We ran HSE06 on BaZnOSe in Cmcm and found that its formation energy is -1.88 eV/atom.

When C49 zirconium disilicide is calculated with LDA, the a-axis lattice constant is 3.649 Å, the b-axis lattice constant is 14.495 Å and the c-axis length is 3.634 Å. Measurements on ZrSi2 (Cmcm) find a = 3.706, b = 14.735, c = 3.672 Å (diffraction, on the paper's own axes).

When ZnRuTaO<sub>6</sub> in P4<sub>2</sub>nm is calculated with r²SCAN, the size of the spin moment per ruthenium atom with spin-orbit interaction included is 1.52 Bohr magnetons.

When cadmium carbodiimide in I-42d (same cell size and shape as ZnCN<sub>2</sub>) is calculated with GAM (remark: doubtful: a control may not isolate what it is meant to, or may not be quite as described), the relative permittivity ε<sub>r</sub> (electronic contribution, averaged over directions) is 3.992.

When L12 CoPt<sub>3</sub> (ε<sub>biax</sub> = +2% in the (110) plane, all other strains zero) is calculated with PBEsol+DMFT, the highest long-lived on-site d-electron moment in the paramagnetic (PM) phase is 1.756 Bohr magnetons and the max. d-shell μ<sub>inst</sub> is 1.976 Bohr magnetons.

We ran HSE06 on RhSnSbO<sub>6</sub> in P4<sub>2</sub>nm and found that its ε<sub>∞</sub> is 4.80, its optical index n is 2.19, its birefringence δ is 0.191, its below-bandgap Fresnel reflectance is 0.139 and its optical polarizability is 13.8 Å³ per formula unit.

When holes in Na2Zn2O3 in P21/c is calculated with r2SCAN + SOC, the thermoelectric power at 300 K and a carrier density of 1e+18 cm⁻³ is 521 μV K⁻¹, the thermoelectric power at 300 K and a carrier density of 1e+19 cm⁻³ is 326 μV K⁻¹, the thermoelectric power at 300 K and a carrier density of 1e+20 cm⁻³ is 156 μV K⁻¹ and the thermoelectric power at 300 K and a carrier density of 1e+21 cm⁻³ is 76 μV K⁻¹.

When AuZr<sub>6</sub>N<sub>4</sub> in Cmcm is calculated with r²SCAN, the reflectance at a wavelength of 450 nm is 48 %, the reflectance at a wavelength of 550 nm is 54 %, the reflectance at a wavelength of 633 nm is 58 % and the reflectance at a wavelength of 650 nm is 59 %.

When Ag<sub>2</sub>MnGaSe<sub>4</sub> in I-4 (at T = 300 K) is calculated with r2SCAN+rVV10, the median mean free path of heat-carrying phonons is 21 nm, the κ-weighted median phonon speed is 1.4 km s⁻¹ and the thermal-conductivity-weighted median phonon lifetime is 13 ps.

When Y2PdSn4 in Amm2 is calculated with r²SCAN, the N(E<sub>F</sub>) including spin-orbit coupling is 0.30 per eV per atom.

When P63/mmc Re(0001) on P63/mmc GaSe(0001) is calculated with r2SCAN+rVV10, the d<sub>min</sub> (film–substrate) is 2.61 Å and the interface dipole (ID) is 0.640 eV.

We ran r2SCAN+U on Ca<sub>2</sub>GeV<sub>2</sub>O<sub>8</sub> in C2/m and found that its average volume per atom is 11.8 Å^3/atom.